We ran r²SCAN+rVV10 on a random alloy of Ge0.743Pb0.257Te (R3m) and found that its mean nearest-neighbour Ge–Te distance is 3.07 Å and its mean nearest-neighbour Pb–Te distance is 3.21 Å.
When Ni7Ge (Fm-3m, #225) ((001) biaxial strain, ε∥ = +3.6%, ε⊥ = 0) is calculated with r²SCAN, the density of states within about 0.2 eV of the Fermi energy is 0.827 states/eV per atom, the spin polarization around the Fermi energy is -58.79 %, the largest on-site spin moment is 0.868 Bohr magnetons, the energy relative to the unstrained structure is 35.88 meV atom⁻¹ and the half-trace of the in-plane stress tensor (compression negative) is 13.48 GPa.
When a (11-20)-oriented surface of CrZrCN (R3m, #160) (6.3 Å thick layer) is calculated with HSE12s (remark: not the ground state), the net spin moment is 0.69 μB per atom.
We ran PBEsol on K2CdTiO4 (I-4, #82) and found that its min. optical phonon freq. at Γ (imag. as negative) is 76.67 cm-1, its average ε∞ is 3.341, its directionally averaged long-wavelength refractive index is 1.828 and its extraordinary minus ordinary refractive index is -0.025.
When C5H3ClCuN2O2 (Pc, #7) is calculated with r²SCAN+rVV10, the number of electrons in occupied 3d states per Cu atom is 9.3, the Cu 3d-band center vs. VBM (occupied states) is -2.12 eV, the number of electrons in occupied 2p states per C atom is 2.2, the C 2p-band center vs. VBM (occupied states) is -5.70 eV, the number of electrons in occupied 2p states per O atom is 4.7 and the O 2p-band center vs. VBM (occupied states) is -3.60 eV.
Experimentally, Mn3O4 (I41/amd) has a highest zone-centre phonon of 660 cm⁻¹ (tetragonal spinel, single crystal, 300 K, Raman scattering). We ran r²SCAN+U on Mn3O4 (I41/amd, #141) (remark: without LO-TO splitting) and found that its ω_max(Γ) is 642 cm-1.
We ran r²SCAN on CaZn5 (P6/mmm, #191) and found that its worst-axis ρ0λ is 12.9 ×10⁻¹⁶ Ω m².
We ran r²SCAN with HSE06 band edges on Sn on Bi's site in Bi4Ti3O12 (Pc) (site 2a at 0.45 0.25 0.74, in the growth that favours it most) and found that its formation energy at the VBM for charge state +1 is -1.10 eV, its formation energy at the VBM for charge state 0 is 1.76 eV and its formation energy at the VBM for charge state -1 is 3.76 eV.
We ran r²SCAN, harmonic on Ti5Si4 (Pnma, #62) and found that its maximum phonon frequency (r2SCAN) is 497 cm-1, its lowest wavenumber of the cell-doubling phonons calculated with r2SCAN (negative if imaginary) is 57 cm-1, its ω_upper/ω_lower of the lowest phonon gap (r2SCAN, 1 if none) is 1.03 and its harmonic ρc_v(298 K) from r2SCAN is 2.34 MJ/(m³·K).
When MgTe (P63/m, #176) is calculated with r²SCAN+rVV10 shifted to the HSE06 gap, the n(0) is 2.10, the ε_inf is 4.40, the RI at 589 nm is 2.21, the long-wavelength Δn is 0.025, the optical birefringence at 589 nm is 0.030 and the reciprocal dispersive power is 13.
When TiCr (P21/m, #11) is calculated with r²SCAN + spin-orbit coupling, the anisotropy constant K is 0.074 MJ/m³ and the MCA energy is 0.014 meV per magnetic atom.
We ran r²SCAN on Cs3MnH5 (I4/mcm, #140) and found that its net spin moment is 0.00 μB per atom.
We ran r²SCAN on TiGeO4 (P21/c, #14) and found that its me* at 18° from the (100) plane normal is 0.84 m_0, its electron effective mass along a direction 18° from [001] is 2.3 m_0 and its electron mass parallel to the b-axis is 2.4 m_0.
We ran r²SCAN on YPd3Se4 (Pm-3n, #223) and found that its fraction of the positive contribution to thermal expansion canceled by modes with negative Grüneisen parameters at 300 K (r2SCAN) is 15 %, its direction-averaged CLTE at 300 K (full QHA with r2SCAN) is 8.8 ×10⁻⁶ K⁻¹ and its estimated high-temperature product of volumetric thermal expansion coefficient and isothermal bulk modulus (r2SCAN) is 2.43 MPa/K.
When Ti3VAl2N2 (P-3m1, #164) (ordered P-3m1 structure with 17% unlike-atom pairs) is calculated with rSCAN (remark: doubtful: it includes the strain energy of another functional's geometry), the energy relative to the ordered P3m1 structure is 0.329 meV atom⁻¹.
When Ag(O2)F (Cmcm) is calculated with HSE06, the computed smallest direct band-gap energy Eg,dir is 2.37 eV.